First-principles data

NSe2 (P1) was studied in r2SCAN (remark: signs depend on the cell's orientation), where its second harmonic generation (SHG) coefficient d22 equals -87.7 pm/V, its second harmonic generation (SHG) coefficient d16 equals -56.4 pm/V, its second harmonic generation (SHG) coefficient d23 equals -6.19 pm/V, its second harmonic generation (SHG) coefficient d14 equals 5.96 pm/V, its second harmonic generation (SHG) coefficient d33 equals 3.07 pm/V and its second harmonic generation (SHG) coefficient d13 equals 1.86 pm/V.

Y2CTe (P63/mmc) was studied in r2SCAN, where its DOS at E_F with SOC equals 0.10 per eV per atom.

Within r2SCAN, the (001) surface of iron aluminum silicide Fe3AlSi2 (P4/mmm) (Al-terminated, with Fe beneath) is found to have a vacuum work function of 3.58 eV.

Within r²SCAN+rVV10 with HSE06 band edges, the hexagonal NbAu2(10-10)/cubic CuI(110) interface (remark: this method failed a lab check: a barrier's change between two metals on one substrate) is found to have a Schottky barrier height for electrons of 1.71 eV and a Schottky barrier height for holes of 0.843 eV.

Within PBEsol+D3, γ′-GaSe (R-3m) is found to have a volume of 23.8 Å³/atom. In the lab, GaSe (P63/mmc) shows a volume of 24.13 Å³/atom (diffraction).

Neutral interstitial S (S_i) in barium sulfide Ba2S (P4/nmm) (24-atom supercell) was studied in r²SCAN+SOC, where its mean density of states in a window of roughly ±0.4 eV centred on E_F equals 0.724 states/eV per atom.

Within r2SCAN, CaMg2TeO6 (R3) is found to have a formation energy per atom of -2.39 eV atom⁻¹.

the cesium potassium magnesium bromide CsKMgBr4 (P21/m) was studied in r²SCAN+rVV10, where its effective mass of holes in the b direction equals 0.50 m_e and its hole effective mass at 5° from the c axis equals 30 m_e.

AgAuV2S4 (P-3m1) was studied in r²SCAN with spin–orbit coupling, where its local orbital moment on V with [0.50 1 0.35] as the spin quantisation axis equals -0.004 μ_B and its orbital contribution to the V magnetic moment with spins oriented along the a axis equals -0.011 μ_B.

Within r2SCAN, the Y-Zr compound Y4Zr (I4/m) is found to have a bare plasma frequency ω_pl of 2.64 eV, an rms Fermi velocity ⟨v_F²⟩^(1/2) of 2.83 ×10⁵ m/s, a product of resistivity and mean free path of 21.4 ×10⁻¹⁶ Ω m², a minimum unscreened plasma frequency of 2.21 eV, a maximum plasma frequency of 3.33 eV and a best-axis ρλ of 13.3 ×10⁻¹⁶ Ω m².

the sodium cerium plutonium bromide Na2CePuBr8 (P2/m) was studied in r²SCAN+U, where its NN Pu–Br separation equals 2.83 Å, its NN Ce–Br separation equals 2.87 Å and its NN Na–Br separation equals 2.94 Å.

Sb2Te3 (P-3m1) was studied in r²SCAN and r²SCAN+rVV10, where its low-frequency dielectric constant equals 97.1. When Sb2Te3 (R-3m) is measured, the static permittivity is 168 (in the basal plane).